Simulation summary

tetragonal Zr3SiO8 in I-42m, #121 was studied in r2SCAN, where its average volume per atom equals 10.7 Å^3/atom.
Hf2MoNi in P4/mmm was studied in PBEsol, where its average volume per atom equals 16.6 Å^3/atom.
Tl2PbTiO4 in Pmn21 was studied in HSE06, where its average volume per atom equals 20.8 Å^3/atom.
triclinic LiAl(PO4)(OH) in P-1, #2 was studied in HSE06, where its average volume per atom equals 9.0 Å^3/atom. In the lab, it shows a volume of 8.90 Å³/atom (diffraction).